Calculated properties

With r2SCAN+rVV10, we obtain for H₆O₇NaI in No. 146 a ΔE_f of -0.94 eV atom⁻¹. Calculations on RuNb₂H₂ in No. 139 with r2SCAN yield a ΔE_f of -0.21 eV atom⁻¹. Calculations on YB2C2 in P4/mbm with LDA yield a ΔE_f of -0.53 eV atom⁻¹. Calculations on hexagonal PbPt with r2SCAN yield a ΔE_f of -0.30 eV atom⁻¹. Experiment gives PbPt (P63/mmc) a formation enthalpy of -69 kJ/mol, or -0.36 eV per atom (by direct synthesis calorimetry).